First-principles data

At the LDA level, Al2BP3 [I-4m2] (-1% uniaxial strain along [100]) shows a hole mass (harmonic mean over directions) of 0.337 m_e. According to r2SCAN, ScZnGa [P6_3/mmc] has a density of 5.76 g/cm³, a cohesive energy of 3.36 eV/atom and a states at Fermi level of 0.58 per eV per atom. According to r2SCAN, CaIrAs [P2_13] has a formation energy of -0.85 eV per atom. At the r²SCAN+rVV10 level, La2C [P-3m1] shows a density of 5.88 g/cm³, a cohesive energy of 5.61 eV/atom and a states at Fermi level of 0.552 per eV per atom. According to r2SCAN, c-boron phosphide (under biaxial strain of -1.5% in the (111) plane) has an electron effective mass of 0.31 electron masses. Measurements on unstrained BP (zincblende, F-43m) find an electron mass of 0.67 m_e (300 K). At the PBEsol level, Ti2H5 [R-3m] shows a density of 3.92 g/cm³ and a states at Fermi level of 0.38 per eV per atom. At the PBEsol+DMFT at 600 K with a fixed double counting level, orthorhombic CoTe2 [Pnnm] (double counting: fixed, kelvin: 600) shows a magnetic ions' share of the states at the poorer edge of the gap by DMFT, taken as 0 if there is no gap or a wide band sets it of 0.0 %. At the a learned potential, harmonic, on a structure that the potential relaxed and DFT didn't level, Mg2Ir3Ge [P6_3/mmc] shows a lowest optical phonon at Γ (negative if imaginary) by a learned potential of 18 cm⁻¹, a highest phonon at Γ without the LO shift by a learned potential of 338 cm⁻¹, a lowest phonon among the waves that double the cell (negative if imaginary) by a learned potential of 17 cm⁻¹, a most imaginary phonon (negative, or 0 if there is none) by a learned potential of 0 cm⁻¹, a top of the phonon spectrum by a learned potential of 338 cm⁻¹ and a mean phonon frequency by a learned potential of 153 cm⁻¹. According to r2SCAN, trimanganese silicide [Fm-3m] has a largest atomic moment of 3.08 μB, a magnetisation of 0.26 T, a size of the spin polarisation at Fermi level of 100 % and a lead of parallel spins over the best other order of -124 meV per magnetic atom. Experiment gives it an ordered moment of 0.19 μB (DO3, for Mn, A,C site). According to r²SCAN+U+V (U and V by linear response), CrF2 [P21/c] (element: Cr) has a band gap by r2SCAN+U+V of 3.91 eV. According to r²SCAN+rVV10, tellurium tetrachloride [I4_1/amd] has a theoretical least direct gap of 1.64 eV. According to PBE, PdTiF8 [Imm2] has a density of 3.72 g/cm³, an energy above competing phases of 21 meV/atom and a cohesive energy of 4.08 eV/atom. According to r²SCAN+rVV10 with independent particles and HSE06's gap, ordered SnBr1.75Cl0.25 [Pm] has an electronic permittivity by independent particles of 5.57, a Abbe number of 12.7, a spread of the onset of absorption between polarisations of 0.31 eV, a limiting solar efficiency of a film 500 nm thick of 1.1 % and an absorption coefficient at 589 nm of 0.00 per μm. According to HSE06, BaPbTeO6 [P-6c2] has a theoretical least direct gap of 3.47 eV. According to r²SCAN+rVV10, Ag2SnTe2 [R-3m] has a volume of 27.7 Å³ per atom. At the PET-MAD-S 1.6 (machine-learned potential) level, 2H-silicon carbide [P6_3mc] (under 5 GPa) shows a volume of 10.1 Å³ per atom. As measured, SiC (P63mc) at ambient pressure has a volume of 10.34 Å³/atom (diffraction). At the r²SCAN+D4 level, CH2Cl2·H2O [P2_1] shows a density of 1.52 g/cm³ and an energy above competing phases of 171 meV/atom. At the SCAN level, cubic barium chloride (under 6 GPa) shows an electron effective mass of 0.88 electron masses. According to r²SCAN+U, Li3Fe2O5 [P-1] has a largest atomic moment of 3.90 μB, a magnetisation of 0.53 T and a lead of parallel spins over the best other order of -58.3 meV per magnetic atom. According to PBEsol, YGaN2 [P3m1] (remark: without LO-TO splitting) has a highest zone-center phonon of 630 cm⁻¹. At the r²SCAN+U level, Li2MnWO6 [R3] shows a density of 6.13 g/cm³ and an energy above competing phases of 46 meV/atom. According to r2SCAN, Hf2Pd [I4/mmm] has a density of states within about 0.2 eV of the Fermi level of 0.600 states/eV per atom, a mean Fermi velocity of 4.895 10⁵ m/s, a Drude plasma energy (mean over directions) of 4.767 eV, a Drude plasma energy (in the basal plane) of 4.833 eV, a Drude plasma energy (along c) of 4.632 eV and a resistivity times mean free path, ρλ (mean over directions) of 12.11 10⁻¹⁶ Ω m². At the r2SCAN level, Mn2FeSi [P4/nmm] shows a density of 6.76 g/cm³, a cohesive energy of 4.20 eV/atom and a states at Fermi level of 0.46 per eV per atom. At the HSE06 level, Ir2SbS3 [P2_1] shows a theoretical band gap of 0.00 eV.